Computed values

| compound | space group | functional | volume [Å³ per atom] | observed |
|---|---|---|---|---|
| KTl₃Pu₂Se₆ | C2/m | r²SCAN+rVV10 | 30 | - |
| Ba₃Zn₆Al₃SiGe₂ | C2 | PET-OMat-S (machine-learned potential) | 22 | - |
| YPt₄Zn₈ | I4/mmm | r²SCAN | 16 | - |
| Ti₅ZnAl₄ | P4/mmm | LDA | 15 | - |
| C₉H₄N₂O₄Pb | P2₁/c | r²SCAN+rVV10 | 10 | - |
| VAu₂ | Cmcm | HSEsol | 16 | volume 15.93 Å³/atom (diffraction) |
| Ba₃Ag₄In₇ | C2/m | r²SCAN | 27 | - |
| Ba₂Ag₂Bi₂Se₅S | Pm | HSE06 | 29 | - |